{"compound": "CuBi", "space_group": "Pmma", "method": "r2SCAN meta-GGA", "width of the photon-energy range with indefinite permittivity [eV]": 0.00, "chroma": 2, "lightness in CIE L*a*b* colour space": 81, "CIELAB a*": 1, "color coordinate b*": -2, "plasma energy (minimum over polarisation directions) [eV]": 2.57}
{"compound": "NbWS4", "space_group": "Pm", "system": "nanosheet, 2 layers", "method": "PBE+D3(BJ)", "cleaving energy [J m⁻²]": 0.65}
{"compound": "Cr2MnC2", "space_group": "Pnma", "method": "GGA-PBE", "bulk modulus [GPa]": 332}
{"compound": "beryllium telluride", "space_group": "F-43m", "system": "+2.25% biaxial strain in the (001) plane", "method": "GGA-PBEsol", "wavenumber of the lowest-lying optical phonon at the Brillouin zone centre (negative if imaginary) [cm^-1]": 453.6, "⟨ε∞⟩": 7.510, "orientation-averaged phonon thermal conductivity at 300 K [W/(m K)]": 74.61, "basal-plane (⊥ c) lattice thermal conductivity at T = 300 K [W/(m K)]": 75.51, "c-axis lattice thermal conductivity at 300 K [W/(m K)]": 72.82, "κl,avg (300 K, no isotope scattering) [W/(m K)]": 148.6, "experiment": "unstrained BeTe (F-43m): electronic permittivity = 6.9"}
{"compound": "BaZrF6", "space_group": "Fm-3m", "method": "HSE06 hybrid DFT", "cell volume per atom [Å^3/atom]": 24.5, "experiment": "BaZrF6 (Cmme): volume = 15.02 Å³/atom (293 K, diffraction)"}
{"compound": "CaAs2O6", "space_group": "P-31m", "method": "r2SCAN meta-GGA", "low-frequency dielectric constant": 9.7}
{"compound": "Bi3SBr3", "space_group": "C2/m", "method": "HSE06 hybrid DFT", "calculated Eg (direct) [eV]": 0.64}
{"compound": "ZnThN2", "space_group": "R-3m", "method": "r2SCAN+rVV10", "calculated density [g/cm³]": 7.47, "ΔE vs. competing phases [meV atom⁻¹]": -4, "cohesive energy (E_coh) [eV per atom]": 5.57}
{"compound": "Ba2Pt(0001) slab", "space_group": "R-3m", "method": "r2SCAN meta-GGA", "surface formation energy [J m⁻²]": 0.21}
{"compound": "NiAs-type scandium monotelluride", "space_group": "P6_3/mmc", "method": "GGA-PBEsol", "remark": "without LO-TO splitting", "ω_max(Γ) [cm^-1]": 228}
{"compound": "ordered Hf0.6Zr0.4S2", "system": "nanosheet, +1.5% uniaxial strain along a shortest lattice vector", "method": "GGA-PBEsol", "hole effective mass (harmonic mean over directions) [m_0]": 0.241, "strain energy per atom [meV atom⁻¹]": 1.934, "uniaxial stress as force per unit width (positive for tension) [N/m]": 1.143}
{"compound": "ThRu2", "space_group": "Fd-3m", "method": "GGA-PBE", "cell volume per atom [Å^3/atom]": 18.8, "experiment": "volume = 18.67 Å³/atom (diffraction)"}
{"compound": "nickel trialuminide", "space_group": "Cmcm", "method": "GGA-PBE", "ΔHf [eV per atom]": -0.37, "experiment": "NiAl3 (ε, Pnma): formation enthalpy = -152 kJ/mol (298 K)"}
{"compound": "chalcopyrite copper aluminium ditelluride(110) slab", "system": "8.6 Å film", "method": "GGA-PBEsol", "CBM depth below vacuum [eV]": 4.07}
{"compound": "LiLaCdAs2", "space_group": "P-3m1", "method": "HSE06 hybrid DFT", "calculated Eg (direct) [eV]": 1.22}
{"compound": "LiVTe2", "space_group": "C2/m", "method": "r2SCAN+rVV10", "calculated density [g/cm³]": 5.65, "ΔE vs. competing phases [meV atom⁻¹]": 23, "cohesive energy (E_coh) [eV per atom]": 3.67, "electronic DOS g(EF) [per eV per atom]": 0.31}
{"compound": "Cu2PtBr6", "space_group": "P-31m", "method": "r2SCAN+rVV10, averaged at 300 K", "mean hole effective mass mh* [m_0]": 0.99}
{"compound": "Ni2HfTe2", "space_group": "P-3m1", "method": "GGA-PBE", "cell volume per atom [Å^3/atom]": 23.5}
{"compound": "zinc germanium dinitride", "space_group": "R-3m", "method": "PBEsol+D3", "hole effective mass (harmonic mean over directions) [m_0]": 0.613}
{"compound": "MgRhSi", "space_group": "Pnma", "method": "r2SCAN meta-GGA", "α_sol (flat surface) [%]": 44, "quasi-static Q_LSPR (−ε1/ε2) at 633 nm": 0.28, "optical reflectance for 633 nm light [%]": 57, "visible light transmittance of a film 10 nm thick [%]": 31, "polarization-dependent reflectance difference (633 nm) [points]": 17, "mean interband contribution to Im ε between 800 and 2500 nm": 27.5}
{"compound": "half-Heusler TiNiSi", "method": "DFT-LDA", "electron effective mass [m_0]": 0.85}
{"compound": "Ba3Ir2H12", "space_group": "P-3m1", "method": "r2SCAN meta-GGA", "calculated density [g/cm³]": 5.81, "cohesive energy (E_coh) [eV per atom]": 3.52}
{"compound": "elemental rubidium", "space_group": "Im-3m", "method": "GGA-PBEsol", "lattice parameter along the a axis [Å]": 5.567, "calculated density [g/cm³]": 1.645, "mean NN distance [Å]": 4.821, "average bond length from Rb to its 8 closest atoms [Å]": 4.821, "experiment": "a = 5.585 Å (bcc, 0 K), density = 1532 kg/m³ (bcc, 293 K)"}
{"compound": "Ni7O8", "space_group": "Fm-3m", "method": "r2SCAN+U", "FM stabilisation energy against the most favourable competing order [meV per magnetic atom]": -106.6}
{"compound": "Sr in Ga21In15N36 (400 nm thick, doping 1E17 cm-3)", "method": "VASP (PBE+U)", "trap energy ET − EV [eV]": 0.7318, "open circuit voltage (Voc) [V]": 1.37}
{"compound": "RbVB2O6", "space_group": "P2_1/c", "method": "r2SCAN meta-GGA", "low-frequency dielectric constant": 6.4}
{"compound": "PdBeSi3", "space_group": "P3m1", "method": "r2SCAN meta-GGA", "magnetic moment [μB/atom]": 0.00}
{"compound": "SrCaInN", "space_group": "P4/nmm", "method": "r2SCAN+rVV10", "magnetic moment [μB/atom]": 0.00}
{"compound": "lanthanum oxycyanamide", "space_group": "C2/m", "method": "r2SCAN meta-GGA", "cell volume per atom [Å^3/atom]": 15.1}
{"compound": "terbium monobismuthide", "space_group": "Fm-3m", "method": "PBEsol, at 300 K with vibrations", "V(300 K) from PBEsol including phonons [Å^3/atom]": 30.78, "experiment": "volume = 30.96 Å³/atom (diffraction)"}
{"compound": "A7 elemental antimony(0001) slab", "system": "3.7 Å film", "method": "GGA-PBEsol", "surface formation energy [J m⁻²]": 0.27}
{"compound": "TaTiMo", "space_group": "P3m1", "method": "EAM (force field)", "cell volume per atom [Å^3/atom]": 17.1}